Ca2Au3Sn2 [R-3m] / r2SCAN / resistivity times mean free path along worst axis 34.0 ×10⁻¹⁶ Ω m²
Mn$_3$O$_6$W [R3] / r²SCAN+U / site moments (W) 0.10 μB
As$_4$BeSn$_2$Zn [I$\bar{4}$], positive charge carriers (holes) / r²SCAN + SOC (remark: The undoped crystal's own electrons and holes change the coefficient by 10 μV/K or more up to 10¹⁸ per cm³ at 900 K, and the second set's often at heavier doping and lower temperature too. Those values hang on the gap, and on giving electrons and holes the same relaxation time. r2SCAN usually makes a gap too narrow. HSE06 gives these bands a gap of 1.09 eV) / highest power factor over relaxation time (300 K) 8.2 ×10¹⁰ W/(m K² s) / highest power factor over relaxation time (600 K) 30 ×10¹⁰ W/(m K² s) / highest power factor over relaxation time (900 K) 59 ×10¹⁰ W/(m K² s)
Cl$_2$I$_2$K$_2$Mn [C2/m] / r²SCAN+U+rVV10 / hole mass (along b) 1.5 m_e / hole mass (at 14° from c) 4.0 m_e / hole mass (at 14° from the normal to the bc plane) 14 m_e
F$_{12}$K$_6$Tl [R$\bar{3}$] / r2SCAN / magnetic moment 0.16 μB/atom
HfIn$_2$MgO$_6$ [R3] / PBEsol / formation energy -2.38 eV/atom
Ag$_2$Cl$_8$RuTl [P2/m] / r²SCAN+rVV10 shifted to the HSE06 gap / calculated onset above band gap 0.71 eV / onset of direct absorption at 10 per μm 2.20 eV / direct absorption at 589 nm 4.7 per μm / efficiency of an ideal solar cell 0.5 μm thick by direct absorption 19.3 %
TaCuSi [Pnma] / r2SCAN / field gradient Vzz (Ta) 7.32 ×10²¹ V/m² / field gradient's asymmetry (Ta) 0.51 / quadrupole coupling size (Ta) 561 MHz / highest NQR line (Ta) 117 MHz / field gradient Vzz (Cu) 1.00 ×10²¹ V/m² / field gradient's asymmetry (Cu) 0.67
F$_{12}$In$_5$Na$_3$ [Im$\bar{3}$] / r²SCAN+rVV10 / formation energy -2.42 eV/atom
CdCsP [P4/nmm] / r²SCAN+rVV10 / energy above hull 0.0 meV/atom / cohesive energy 2.38 eV/atom / density 5.27 g/cm³
film of largely disordered PdZr on a-ZrO$_2$, with 2 O/nm² at the interface / r²SCAN with HSE06 band edges (remark: a learned potential made the glass; doubtful) / hole barrier 4.155 eV
Tl2CrPaS4 [P2/m] / r2SCAN / states at the Fermi level 0.27 per eV per atom
ordered KGa$_{0.5}$Al$_{0.5}$Te$_2$ [I$\bar{4}$] / r²SCAN+rVV10 shifted to the HSE06 gap / calculated onset above band gap 0.29 eV / onset of direct absorption at 10 per μm 3.04 eV / direct absorption at 589 nm 0.00 per μm / efficiency of an ideal solar cell 0.5 μm thick by direct absorption 8.8 %
MnP-type SV, -0.8% uniaxial deformation along [100] / PBEsol / volume 13.0 Å³/atom [observed: unstrained SV (Pnma): volume 14.11 Å³/atom (diffraction)]
Cu2CdSiSSe3 [Cm], (010) surface, 8.0 Å film / PBEsol / surface electron affinity 4.17 eV
NTi$_6$ [P$\bar{3}$1m] / r2SCAN / unscreened plasma energy of free electrons 2.24 eV / least unscreened plasma energy over polarisations 2.05 eV / lowest plasmon 16.61 eV / sunlight absorbed by an opaque piece 43 % / daylight through a 10 nm film 18 % / width of hyperbolic range 0.00 eV
IrRhTaV [I$\bar{4}$m2] / r²SCAN + SOC / orbital moments (spins along b, V) -0.017 μB / orbital moments (spins along b, Rh) 0.003 μB
CuIn$_2$PSe$_2$ [I$\bar{4}$m2] / HSE06 / electronic permittivity 8.60 / refractive index 2.93 / birefringence 0.047 / reflectance below the gap 0.241 / electronic polarisability 25.3 Å³ per formula unit
Ag$_2$Cr$_2$Se$_6$Ti [P$\bar{3}$1m] / r2SCAN / formation energy -0.76 eV/atom
spinel LiO$_4$Ti$_2$, (100) surface / r2SCAN / adsorption energy of whole H2S in r2SCAN -0.55 eV
amorphous Zr76Cu24 / r2SCAN (remark: a learned potential made the glass; this method failed its lab check) / total thermal conductivity at 300 K 5.37 W/(m K) / electronic thermal conductivity at 300 K 4.75 W/(m K) / vibrational thermal conductivity at 300 K 0.62 W/(m K)
crystalline Rh on amorphous HfO2 with 2 O/nm² between them / r²SCAN with HSE06 band edges (remark: a learned potential made the glass; doubtful) / hole barrier 2.729 eV
B$_5$CN$_4$ [I$\bar{4}$m2] / r2SCAN / magnetic moment 0.00 μB/atom
CuMg(SO4)2 [P21/c] / HSE06 / calculated band gap 4.04 eV
Pt$_4$Rh$_2$Ta [C2/m] / r2SCAN / states at Fermi level with spin-orbit coupling 0.90 per eV per atom / cohesive energy with spin-orbit coupling 5.95 eV/atom
Sb$_4$Sc$_2$V$_3$ [P6$_3$/mmc] / r²SCAN+rVV10 / density 6.23 g/cm³ / energy above competing phases 102 meV/atom / cohesive energy 4.38 eV/atom / states at Fermi level 0.46 per eV per atom
Zn5S2Te3 [R3m] / r²SCAN+D3(BJ) / volume 24.4 Å³/atom
rock-salt OSr, r2SCAN-optimized structure / G0W0@HSE06 / calculated least direct gap 6.20 eV [observed: smallest direct gap 5.79 eV (NaCl type, single crystal, 2 K, direct gap at X point)]
CdMn2O4 [I41/amd] / r²SCAN+U / gap slope with pressure -19.7 meV/GPa / calculated gap slope with log volume 2.57 eV / calculated least direct gap slope with log volume 2.55 eV / log moment slope with log volume 0.21 / hydrostatic bulk modulus 130 GPa
ordered Ge$_{0.5}$Si$_{3.5}$C [R3m], -1.5% equibiaxial strain in (11$\bar{2}$0) / PBEsol / density of states within about 0.2 eV of the Fermi level 0.109 states/eV per atom / energy relative to the unstrained cell 5.446 meV/atom / mean in-plane stress, positive in tension -3.687 GPa
BaF$_8$Hg$_2$ [I422] / r2SCAN / energy above hull 18 meV/atom / cohesive energy 2.97 eV/atom / density 5.73 g/cm³ / formation energy with spin-orbit coupling -2.070 eV/atom
Ni$_4$Sb$_2$Y [P4$_2$/mnm] / r2SCAN / mean Bader charge (Y) 1.65 e / mean Bader charge (Ni) -0.17 e / mean Bader charge (Sb) -0.48 e